First-principles data

DFT-r2SCAN run on tetragonal ZrTi2Al4 (#139) finished: density = 4.078 g/cm³, mean distance to the nearest neighbour = 2.671 Å, lattice constant a = 6.688 Å, lattice constant c = 5.368 Å, mean distance from the Zr site to its 4 nearest neighbours = 2.882 Å
DFT-r2SCAN run on orthorhombic Sc6PdCu5 (#65) finished: interband ε2 (3 eV) = 7.3, interband ε2 (5 eV) = 8.4
r²SCAN+rVV10 run on ZnTe(110)/ferroelectric orthorhombic ZrO2(110) interface, coincidence cell 2 finished: work of separation = 0.681 J/m², shortest distance across = 1.93 Å, interface dipole = 1.62 eV
DFT (LDA) run on NaCaSeCl (R3m) finished: hole mass (harmonic mean over directions) = 0.872 m_e
HSE06+SOC run on trigonal Ca4Ta2O9 (#165), hole transport (remark: The holes are so heavy that they may hop rather than move in bands, which the calculation assumes) finished: Seebeck coefficient at 300 K (doping 1e+18 per cm³) = 818 μV/K, Seebeck coefficient at 300 K (doping 1e+19 per cm³) = 620 μV/K, Seebeck coefficient at 300 K (doping 1e+20 per cm³) = 421 μV/K, Seebeck coefficient at 300 K (doping 1e+21 per cm³) = 219 μV/K
r²SCAN+rVV10 run on monoclinic CdNpO2(TeO3)2 (#12) finished: sizes of spin moments (with spin-orbit coupling, Np) = 0.75 μB
SOGGA run on LaRu (P63/mmc), (11-20) surface, 9.7 Å film (remark: doubtful) finished: density of states within about 0.2 eV of the Fermi level = 0.690 states/eV per atom
r²SCAN+U run on monoclinic Zn2NiPoO6 (#15) finished: states at Fermi level with spin-orbit coupling = 0.03 per eV per atom
DFT-HSE06 run on trigonal BaCaMgF6 (10-10) surface (#163), outermost layer Ca (out of CaMg), subsurface 2 F, 2 F, Mg (out of CaMg) and 2 F, from the bulk band edges finished: surface electron affinity = -0.40 eV
r²SCAN+rVV10 run on hexagonal La(0001)/CdF2(111) interface (remark: this method failed a lab check: work of separation) finished: work of separation = 2.07 J/m²
DFT-r2SCAN run on monoclinic K2SrCaF6 (#14) finished: r2SCAN gap without the coupling = 7.38 eV
DFT-PBEsol run on trigonal TiPt3Si6 (11-20) surface (#156), 7.6 Å thick finished: surface energy = 1.44 J/m²
r²SCAN+U run on tetragonal CeMn(AsO4)2 (#119) finished: rms displacement along one axis at 298 K (Ce) = 0.069 Å, rms displacement along one axis at 298 K (Mn) = 0.098 Å, rms displacement along one axis at 298 K (As) = 0.074 Å, rms displacement along one axis at 298 K (O) = 0.107 Å
r²SCAN+rVV10 shifted to the HSE06 gap run on monoclinic C9H6BrClS (#14) finished: refractive index at long wavelengths = 1.93, electronic permittivity = 3.71, refractive index at 589 nm = 2.00, birefringence at long wavelengths = 0.254, birefringence at 589 nm = 0.302, Abbe number = 16
DFT-r2SCAN run on trigonal Sr3TiGe2O9 (#164) finished: mean electron mass = 0.89 electron masses
DFT-r2SCAN run on tetragonal CaRuCoAs2 (#119) finished: resistivity from phonons at 300 K (in the basal plane) = 48.17 μΩ cm, resistivity from phonons at 300 K (along c) = 49.27 μΩ cm, electron-phonon coupling constant λ = 0.596, electrons' mean free path at 300 K = 3.933 nm
DFT-r2SCAN run on hexagonal MnRhAs (#189) finished: bulk modulus = 147 GPa [measured: bulk modulus = 117.2 GPa (high-pressure X-ray diffraction)]
HSE06+SOC run on tetragonal copper zinc tin sulfide (#112), electrons as charge carriers finished: Seebeck coefficient at 600 K (doping 1e+18 per cm³) = -371 μV/K, Seebeck coefficient at 600 K (doping 1e+19 per cm³) = -186 μV/K, Seebeck coefficient at 600 K (doping 1e+20 per cm³) = -76 μV/K
r²SCAN+rVV10 run on triclinic Hg2Tl6Te3 (#2) finished: nearest neighbours (Hg–Hg) = 2.89 Å, nearest neighbours (Hg–Tl) = 3.05 Å, nearest neighbours (Hg–Te) = 3.12 Å, nearest neighbours (Tl–Te) = 3.16 Å
r²SCAN+rVV10 run on orthorhombic SrCaZnBi2 (#36), absolute temperature 600 K finished: lattice thermal conductivity = 0.70 W/(m K), isotopically pure lattice thermal conductivity = 0.70 W/(m K), lattice thermal conductivity in 100 nm grains = 0.59 W/(m K), lattice thermal diffusivity = 0.52 mm²/s, isochoric heat capacity = 1.34 MJ/(m³ K), heat capacity weighted anharmonic linewidth percent of frequency = 5.5
SCAN+rVV10 run on rhombohedral Mg2Cd3S4Se (#160) (remark: doubtful: it includes the strain energy of another functional's geometry) finished: energy of formation = -1.10 eV per atom
r²SCAN+rVV10 run on Sr4PbI4 (C2/m), at 300 K finished: median speed (heat carriers along the best direction) = 1.0 km/s, median lifetime (heat carriers along the best direction) = 13 ps
DFT-r2SCAN run on tetragonal MnNi6Al (#123) finished: largest atomic moment = 3.53 μB, magnetisation = 0.85 T, size of the spin polarisation at Fermi level = 22 %, lead of parallel spins over the best other order = 26 meV per magnetic atom [measured: Mn0.5Al0.5Ni3 (alloy, Pm-3m): saturation moment per atom = 0.465 μB (Spontaneous magnetisation extrapolated to 0 K)]
DFT-r2SCAN run on orthorhombic Tl2CaO4 (#63) finished: distance to the next valence band = 0.40 eV
DFT (LDA) run on hexagonal K3Bi (P63/mmc), Te substituting for Bi, 1 in 6 (remark: doubtful) finished: net spin moment of the cell = 0.002 μB, largest spin moment on one atom = 0.000 μB
DFT-r2SCAN run on orthorhombic zinc tellurite (#61), absolute temperature 300 K finished: cubic forces at classical thermal displacements percent of harmonic = 16, four phonon percent of heat carrying phonons scattering = 12, tunnelling percent of conductivity = 24
DFT-r2SCAN run on monoclinic ZrVMo2N4 (#10), P2/m ordering, 44% unlike pairs finished: volume = 10.2 Å³ per atom
r²SCAN+U run on CuCr2WO8 (Cmmm) finished: field gradient Vzz (Cu) = -22.7 ×10²¹ V/m², field gradient's asymmetry (Cu) = 0.12, quadrupole coupling size (Cu) = 121 MHz, highest NQR line (Cu) = 60.4 MHz, field gradient Vzz (Cr) = 5.04 ×10²¹ V/m², field gradient's asymmetry (Cr) = 0.70
r²SCAN+rVV10 run on trigonal ZrReSeTe3 (#156) finished: energy of formation = -0.51 eV per atom
DFT-r2SCAN run on hexagonal Ba3TaN3Cl2 (#185) finished: energy of formation = -1.88 eV per atom
DFT-r2SCAN run on hexagonal KZn3F9 (#191) finished: nearest neighbours (Zn–F) = 1.92 Å, nearest neighbours (K–F) = 3.19 Å
DFT-PBEsol run on orthorhombic Sc2NiIn2Sn4 (100) surface (#65), 6.3 Å thick finished: surface energy = 1.04 J/m²